[DFT (LDA)] Ca₂TaNO₃ (Cmcm): computed VBM–CBM gap = 0.94 eV
[DFT-r2SCAN] MnFe₅Co₆ (Immm): bulk modulus B = 200 GPa
[r²SCAN+rVV10] C₁₅H₁₃CdN₃O₅S (P1̄): computed direct band gap = 2.89 eV
[r²SCAN+rVV10] LiLuRhSb (F4̄3m), in the LiScRhSb lattice: hole effective mass (harmonic mean over directions) = 0.270 m₀
[DFT-r2SCAN] ordered Sr₀.₅Ca₀.₅AlSiN₃ (P1): electron effective mass mn* (density of states) = 2.4 m₀, electron effective density of states (Nc) at room temperature = 9.4e+19 cm⁻³, spacing of the two lowest CBs = 0.29 eV, effective mass of a hole (m*h) = 1.3 m₀, DOS effective mass m*_DOS (holes) = 2.1 m₀, Nv at room temperature = 7.4e+19 cm⁻³
[DFT-HSE06] Bi₃InSn₂Se₈ (C2/m), Zr_In center: charge-state transition level (0/+1) referenced to the VBM = 0.65 eV, charge-state transition level (0/+1) under the CBM = 0.00 eV
[r²SCAN+U] YMnF₇ (P2₁/c): first-neighbor distance r(Mn–F) = 1.80 Å, first-neighbor distance r(Y–F) = 2.16 Å
[DFT-r2SCAN] strontium acetylide (SrC₂) (C2/m): Sr-site Vzz = 2.97 ×10²¹ V/m², Sr quadrupolar asymmetry parameter ηQ = 0.59, Sr quadrupolar coupling constant CQ (absolute value) = 21.9 MHz, highest NQR transition frequency for Sr = 3.55 MHz
[DFT-r2SCAN] HfGeAs (P4/nmm): volumetric mass density = 9.775 g/cc, avg. NN distance rNN = 2.694 Å, lattice parameter a = 3.658 Å, c lattice constant = 8.278 Å, average of the 9 shortest interatomic distances from the Hf site = 2.825 Å
[r²SCAN+U] KGdCuO₃ (C2/m): formation enthalpy = -2.28 eV per atom
[HISS] Hf₂Co₆B (P4/mmm), neutral Hf_Co center (13-fold site), 36 atoms per supercell: DOS near EF (about ±0.4 eV) = 0.215 states/eV per atom, spin polarization near the Fermi level = 54.81 %, net spin magnetization integrated over the cell = 23 Bohr magnetons, largest local magnetic moment (spin contribution) = 2.148 Bohr magnetons
[DFT-r2SCAN] V₄N (Pm3̄m), -0.5% equibiaxial strain in (110): volumetric mass density = 6.039 g/cc, avg. NN distance rNN = 2.113 Å, shortest V nearest-neighbour distance = 1.945 Å, longest V bond length in the first coordination shell = 2.799 Å, strain perpendicular to the (110) plane = 1.270 %
[DFT-HSE06] MgRh₂Ni (I4̄m2), (100) facet, 7.5 Å slab: computed VBM–CBM gap = 0.00 eV
[r²SCAN+rVV10] IrO₂(110)/PtS₂ monolayer contact: unrelaxed work of separation W_sep = 0.470 J/m², vertical distance between the monolayer and the surface = 2.20 Å, WF of the contact = 5.98 eV, ΔE_vac on adding the sheet = -0.239 eV
[DFT-r2SCAN] YCo₃P₂ (C2/m): net spin moment = 0.00 μB per atom
[r²SCAN with spin–orbit coupling] β-pearl ash, n-type conduction: largest ratio of power factor to scattering time at room temperature = 3.3 ×10¹⁰ W/(m K² s), largest ratio of power factor to scattering time at 600 K = 9.0 ×10¹⁰ W/(m K² s), largest ratio of power factor to scattering time at 900 K = 16 ×10¹⁰ W/(m K² s)
[DFT-HSE06] magnesium silicofluoride (MgSiF₆) (R3̄): computed VBM–CBM gap = 10.41 eV
[DFT-r2SCAN] zinc metasilicate (ZnSiO₃) (R3c): shear modulus = 155 GPa, modulus of elasticity = 389 GPa
[DFT-HSE06] CaPb₂TeO₆ (P2₁/c): computed VBM–CBM gap = 4.35 eV
[DFT-r2SCAN] Rb₂C₃O₃N₃H (Cmcm): H quadrupolar coupling constant CQ (absolute value) = 0.211 MHz, highest NQR transition frequency for H = 0.167 MHz
[DFT-r2SCAN] Sc₂Cu (Pnma): formation enthalpy = -0.21 eV per atom
[r²SCAN with spin–orbit coupling] half-Heusler TiRhSb (F-43m), electrons (remark: The undoped crystal's own electrons and holes change the coefficient by 10 μV/K or more up to 10¹⁹ per cm³ at 900 K, and the second set's often at heavier doping and lower temperature too. Those values hang on the gap, and on giving electrons and holes the same relaxation time): thermoelectric power at room temperature and a carrier density of 1e+18 cm⁻³ = -548 uV/K, thermoelectric power at room temperature and a carrier density of 1e+19 cm⁻³ = -351 uV/K, thermoelectric power at room temperature and a carrier density of 1e+20 cm⁻³ = -168 uV/K, thermoelectric power at room temperature and a carrier density of 1e+21 cm⁻³ = -56 uV/K
[DFT-r2SCAN] Lu₂NiGa (P4/mmm): volumetric mass density = 10.24 g/cc, avg. NN distance rNN = 2.892 Å, lattice parameter a = 3.331 Å, average of the 14 shortest interatomic distances from the Lu site = 3.128 Å
[r²SCAN+rVV10] Na₂PtBr₄ (I4/mmm): cell volume per atom = 27.5 Å³ per atom
[r²SCAN+U+rVV10] RbHg₂TiBr₈ (P1̄): average Bader charge of Rb = 0.87 e, average Bader charge of Hg = 0.73 e, average Bader charge of Ti = 1.80 e, average Bader charge of Br = -0.52 e
[DFT (LDA)] cotunnite-type tin dichloride (Pnma): cell volume per atom = 23.9 Å³ per atom [lab value: volume 26.49 Å³/atom (diffraction)]
[DFT (LDA)] NbNiPt (C2/c), +3% equibiaxial strain in (001): DOS near EF (about ±0.2 eV) = 0.725 states/eV per atom
[DFT-r2SCAN] Y₃Ag₄Ga₄ (Immm): Re(ε) at 633 nm = -4.0, ε″(633 nm) = 11
[r²SCAN with HSE06 band edges] Hf₂N₂Se (P6₃/mmc), S_N center, Δμ at the growth limit of lowest defect ΔHf: ΔEf(q = +1) with the Fermi energy at the VBM = 0.76 eV, ΔEf(q = 0) with the Fermi energy at the VBM = 2.21 eV
[Stillinger-Weber (force field)] HgZnSeS (Cc), -1.2% uniaxial strain along [010]: strain energy = 0.858 meV atom⁻¹, uniaxial stress (tension positive) = -0.971 GPa
[DFT-r2SCAN] Hf₂TaWSi₂ (Pmn2₁), 2/2 superlattice: volumetric mass density = 12.72 g/cc, avg. NN distance rNN = 2.607 Å, lattice parameter a = 3.534 Å, cell parameter along the b axis = 6.925 Å, c lattice constant = 8.298 Å, mean interatomic distance between tungsten and its 6 nearest neighbouring atoms = 2.649 Å
[DFT-r2SCAN] Sc₃ON₂ (Immm): imaginary part of the interband dielectric function at 3 eV = 0.27, imaginary part of the interband dielectric function at 5 eV = 3.5